DFT results

When Mo3SeS5 (Pna21) is calculated with HSE06+D3, the E_f is -0.9 eV/atom.
When MgScPtCu (F-43m) is calculated with optPBE-vdW, the E_f is -0.7 eV/atom.
When TiTaMo2 (P4/mmm) is calculated with DFT-r2SCAN, the E_f is -0.1 eV/atom.
When BaY3Pd (Pm-3m) is calculated with DFT-HSE06 (remark: doubtful: it includes the strain energy of another functional's geometry), the E_f is -0.3 eV/atom.
When Tm(OH)2Cl (P21/m) is calculated with r²SCAN+rVV10, the E_f is -2.4 eV/atom.
We ran vdW-DF2 on Pb2Sn2Se2TeS (Cm) and found that its E_f is -0.5 eV/atom.
When Ti5Al2C3 MAX phase is calculated with DFT-r2SCAN, the E_f is -0.8 eV/atom.
When SrAg2S2 (I41/amd) is calculated with DFT-r2SCAN, the E_f is -1.1 eV/atom.
We ran r²SCAN+rVV10 on C18H20CuN2O10S2 (P-1) and found that its E_f is -0.4 eV/atom.
We ran PET-OMAD-S (machine-learned potential) on Sc2HfInC (P4/mmm) and found that its E_f is -0.7 eV/atom.
We ran vdW-DF-cx on SrWF6 (Fm-3m) (input structure in space group I4/m) and found that its E_f is -2.9 eV/atom.
When cubic barium metatitanate is calculated with DFT-PBEsol, the E_f is -3.2 eV/atom. In the lab, BaTiO3 (P4mm) shows a formation enthalpy of -1659.8 kJ/mol (298 K).
We ran r²SCAN+rVV10 on Rb6AuI5 (C2/m) and found that its E_f is -1.4 eV/atom.
We ran DFT-r2SCAN on Eu2ZnGa (Fm-3m) and found that its E_f is -0.4 eV/atom.
When AuWSe3 (P21/m) is calculated with r²SCAN+rVV10, the E_f is -0.4 eV/atom.
When Sc3AlSi2 (Cmcm) is calculated with DFT-r2SCAN, the E_f is -0.7 eV/atom.
When Rb3RhClF5 (Cm) is calculated with vdW-DF-cx, the E_f is -2.4 eV/atom.
When BaAg12 (I4/mmm) is calculated with DFT-r2SCAN, the E_f is -0.1 eV/atom.
When Pb2CdS2Se (P-3m1) is calculated with PET-OMat-S (machine-learned potential), the E_f is -0.5 eV/atom.
We ran DFT-r2SCAN on Cu13Ga2 (P-1) and found that its E_f is 0.0 eV/atom.
When CaCuAs (P63/mmc) is calculated with DFT-r2SCAN, the E_f is -0.9 eV/atom.
We ran r²SCAN+rVV10 on LiLuMg12Se13S (P3m1) and found that its E_f is -1.5 eV/atom.
We ran r²SCAN+rVV10 on Ba8AuP5 (I-4) and found that its E_f is -1.2 eV/atom.
We ran r²SCAN+rVV10 on Cs3PaSe8 (I-42m) and found that its E_f is -1.1 eV/atom.
When TiNi2In (Fm-3m) is calculated with AM05 (remark: doubtful: it includes the strain energy of another functional's geometry), the E_f is -0.4 eV/atom. Measurements on it find a formation enthalpy of -114 kJ/mol (by high-temperature direct reaction calorimetry).
We ran r²SCAN+U on Na7Co2O6 (C2/c) and found that its E_f is -1.5 eV/atom.
We ran BLYP on marcasite-type iron diselenide and found that its E_f is -0.2 eV/atom. Experimentally, FeSe2 (Pnnm) has a formation enthalpy of -108.7 kJ/mol (powder, 298.15 K, assessed thermochemical data).
When Ti2Ir2In (P4/mbm) is calculated with DFT-r2SCAN, the E_f is -0.8 eV/atom.
We ran DFT (LDA) on HfPt2Ge3 (Pm) (remark: doubtful: it includes the strain energy of another functional's geometry) and found that its E_f is -0.3 eV/atom.
When LiMg4Os2H13 (P63/mmc) is calculated with DFT-r2SCAN, the E_f is -0.4 eV/atom.
We ran r²SCAN+U on Sr2MnTiO6 (P4/mmm) and found that its E_f is -3.0 eV/atom.
When Ba2Al3GaO8 (P3) is calculated with PBEsol+D3 (remark: doubtful: it includes the strain energy of another functional's geometry), the E_f is -2.8 eV/atom.